First-principles data

| compound | symmetry | system | method | volume [Å³/atom] | experimental value |
|---|---|---|---|---|---|
| Heusler Co2ZrSn | Fm-3m | - | r2SCAN | 15 | volume = 15.13 Å³/atom (diffraction) |
| ZrNi15Si4 | P4/mmm, #123 | - | r2SCAN | 11 | - |
| LaPdSi | P-6m2, #187 | under uniaxial strain of -2.4% in the [1-100] direction | HISS+SOC | 22 | - |
| NaSc8HfW3C9F6 | Cm, #8 | - | r2SCAN | 13 | - |